First-principles data

| compound | symmetry | case | observed | functional | remark | result |
|---|---|---|---|---|---|---|
| Sn2Ge2Sb5 | P6/mmm, hexagonal | - | - | r²SCAN+rVV10 | - | magnetization M 0.00 Bohr magnetons per atom |
| SrCa6O(PO4)4 | R-3m | - | - | r2SCAN | - | B/G 2.10; longitudinal sound velocity 6.97 km s⁻¹; transverse acoustic velocity 3.76 km s⁻¹; mean sound velocity vm 4.20 km s⁻¹; Debye temperature θD 535 K; κph,min 1.5 W/mK |
| Pm-3m MgAg(110) on F-43m SiGe(110) | - | - | - | r²SCAN+rVV10 | - | shortest nearest-neighbour distance across the interface 2.57 Å; dipole-induced potential shift at the interface -0.74 eV |
| HfNi5Ge | P4/mmm | - | - | r2SCAN | - | Hf 5d PDOS at EF (states/eV/Hf atom) 0.074; Ni 3d PDOS at EF (states/eV/Ni atom) 0.19; Ge 4s PDOS at EF (states/eV/Ge atom) 0.036; Ge 4p PDOS at EF (states/eV/Ge atom) 0.27 |
| Ag3IrBr2Cl6 | C2/m, monoclinic | - | - | r²SCAN+rVV10 | - | magnetization 0.020 T; spin polarisation at the Fermi level 0.0 % |
| tungsten dioxide | P63/mmc, hexagonal | temperature: 300, mass of: O, mass: 4.0 | - | Boltzmann equation in r²SCAN+rVV10, with O's mass set to 4 | - | Tr(κph)/3 at T = 300 K from the phonon Boltzmann equation at the r2SCAN level, with one atomic species assigned a different mass 326.42 W/mK; r2SCAN Boltzmann-transport lattice thermal conductivity κl along the best-conducting direction at 300 K after mass substitution on one element 487.91 W/mK; lattice thermal conductivity along the least conductive direction at 300 K (BTE, r2SCAN, one element's atomic mass modified) 3.43 W/mK; κ_lat anisotropy ratio (max/min) at 300 K from the r2SCAN phonon BTE with mass substitution on a single element 142.24; isotopically pure average lattice thermal conductivity at 300 K (r2SCAN, BTE, one element's mass changed) 424.90 W/mK; average phonon linewidth-to-frequency ratio at 300 K from the r2SCAN Boltzmann transport equation with the mass of one element modified 0.22 % |
| CsHoSiS4 | P212121, orthorhombic | - | - | r²SCAN+rVV10 and r²SCAN | - | wavenumber of the most intense infrared band 501 1/cm; IR intensity of the most intense mode 399 km/mol; combined IR intensity of all vibrational modes 2144 km/mol; ωLO,max 589 1/cm |
| zirconium manganese arsenide ZrMnAs | Pnma, orthorhombic | - | - | r2SCAN | - | Mn–As nearest-neighbor distance 2.51 Å; Zr–As nearest-neighbor distance 2.76 Å |
| MgRh3Al2 intermetallic | P-3m1, trigonal | - | - | r2SCAN | metallic, and in good metals electrons carry most of the heat | B/G 1.70; longitudinal sound velocity 6.47 km s⁻¹; transverse acoustic velocity 3.71 km s⁻¹; mean sound velocity vm 4.12 km s⁻¹; Debye temperature θD 515 K; κph,min 1.4 W/mK |
| strontium yttrium indium telluride Sr2YInTe4 | P2/m, monoclinic | - | - | PET-OMat-S (machine-learned potential) | - | bulk modulus 32 GPa |
| AgIn2AsTe2 | I-4m2, tetragonal | - | - | r²SCAN+rVV10 | - | modulus of rigidity 17 GPa; elastic modulus 45 GPa |
| platinum ditelluride | P-3m1, trigonal | +1.5% shear deformation between [1-100] and [11-20] | - | HSE06 | - | lowest zone-center optical phonon frequency (negative if imaginary) 114.0 1/cm |
| CoCO3 | Pnma | - | - | r²SCAN+U | - | energy offset ΔE to the next same-spin valence band 0.00 eV |
| calcium fluoride | Pnma, orthorhombic | - | CaF2 (Fm-3m): volume = 13.50 Å³/atom (100 K, diffraction) | r²SCAN+rVV10 | - | V/N 12.1 A^3/atom |
| C6H6CdINO3 | P-1, triclinic | free holes | - | HSE06+SOC | The holes are so heavy that they may hop rather than move in bands, which the calculation assumes | maximum S²σ/τ at 300 K 1.8 ×10¹⁰ W/(m K² s); maximum S²σ/τ at 600 K 1.2 ×10¹⁰ W/(m K² s); maximum S²σ/τ at 900 K 1.1 ×10¹⁰ W/(m K² s) |
| lithium yttrium zirconium nitride Li4Y2Zr3N7 | P-3m1, trigonal | - | - | r2SCAN | - | E_f -1.55 eV/atom |